Ca2 Ga1 Ge3 Zn4 (P-4m2, tetragonal) | r2SCAN | bulk modulus 70 GPa
Bi1 Fe1 Hf1 O6 Pb1 (R3, rhombohedral) | r²SCAN+U | formation energy -2.2 eV per atom
Mo1 O6 Ra2 Y1 (Immm, orthorhombic) | r²SCAN+U | energy above hull 0.0 meV/atom | density 7.94 g/cm³ | formation energy with spin-orbit coupling -3.021 eV/atom
TlBa2(OH)7 (C2/c) | r2SCAN | electrons per atom (filled shells, O 2p) 5.1 | band centre from the valence band top (filled shells, O 2p) -2.07 eV | electrons per atom (filled shells, H 1s) 0.3 | band centre from the valence band top (filled shells, H 1s) -4.77 eV
Li1 Nb1 O2 (P63/mmc, hexagonal) | r2SCAN | lattice constant a 2.903 Å | lattice constant c 10.41 Å; vs measured: a = 2.9, c = 10.46 Å (experimental value quoted from earlier work)
Cl6 Na2 V1 (P21/c, monoclinic) | r²SCAN+U | field gradient Vzz (Na) 0.41 ×10²¹ V/m² | field gradient's asymmetry (Na) 0.47 | quadrupole coupling size (Na) 1.03 MHz | highest NQR line (Na) 0.534 MHz | field gradient Vzz (V) 9.18 ×10²¹ V/m² | field gradient's asymmetry (V) 0.25
Br3 K1 Na1 Rb1 (P21/m, monoclinic) | r²SCAN+rVV10 shifted to the HSE06 gap | onset of direct absorption at 1 per μm 5.32 eV | calculated onset above band gap 0.21 eV | onset of direct absorption at 10 per μm 6.15 eV | direct absorption at 589 nm 0.00 per μm | efficiency of an ideal solar cell 0.5 μm thick by direct absorption 0.0 %
Br3 I3 Rb2 Zr1 (R-3m, rhombohedral) | HSE06 | volume 42 Å³ per atom
BaCu2Ge2O7 (Pnma) | r²SCAN+U | magnetic moment 0.0 μB per atom
RhZnSn4 (I4/mcm) | r2SCAN | plasma frequency 4.40 eV | rms Fermi velocity 5.86 ×10⁵ m/s | resistivity times mean free path 16.1 ×10⁻¹⁶ Ω m² | lowest plasma frequency 3.52 eV | highest plasma frequency 5.77 eV | resistivity times mean free path along best axis 10.2 ×10⁻¹⁶ Ω m²
As1 Au1 In2 S2 (I-4m2, tetragonal) | PBEsol (remark: without LO-TO splitting) | highest zone-center phonon 288 cm⁻¹
ThMo6S8 (R-3) | r2SCAN | formation energy -1.1 eV per atom